DFT results

| formula | space group | theory | remark | magnetic moment per atom [μB/atom] | experiment |
|---|---|---|---|---|---|
| In2 Pb1 S4 | Pnma | r2SCAN+rVV10 | - | 0.00 | - |
| Au1 Eu1 Sb1 | P63/mmc | PBE | - | 2.33 | saturation moment per atom 2.273 μB (single crystal, in a saturating field, in the basal plane, Isothermal magnetization at 2 K) |
| As4 Ba1 Cu8 | I4/m | r2SCAN+rVV10 | - | 0.00 | - |
| Al6 Co1 Ir5 | Cmmm | PBE | - | 0.05 | - |
| Cl6 N1 S2 Sb1 | Immm | r2SCAN+rVV10 | - | 0.00 | - |
| Cr1 Mn1 O6 Sm2 | P21/c | r2SCAN | 4f moments left out; the magnetic order is undecided | 0.10 | - |
| NaCa2IO6 | P21/c | r2SCAN | - | 0.00 | - |
| Cs2 O5 V2 | C2/m | r2SCAN | - | 0.00 | - |
| Mo1 Te1 | P63/m | r2SCAN+rVV10 | - | 0.00 | - |
| Cu2 Gd3 O6 Rb1 | R-3m | PBE | - | 0.00 | - |
| B2 Ti2 Zn1 | P-6m2 | PBE | - | 0.00 | - |
| Ba1 Hf2 O6 Sr1 | Imm2 | r2SCAN | - | 0.00 | - |
| Cs2NbVN4 | F-43m | PBE | - | 0.00 | - |
| Al3 La1 Rh2 | Cmcm | r2SCAN | - | 0.00 | - |
| Ba1 H2 Pd1 | P4/mmm | PBEsol | - | 0.00 | - |
| Ge1 Pt1 Yb1 | Pnma | r2SCAN+rVV10 | - | 0.00 | saturation moment per atom 0.5 μB (single crystal, along a, magnetization at 2 K) |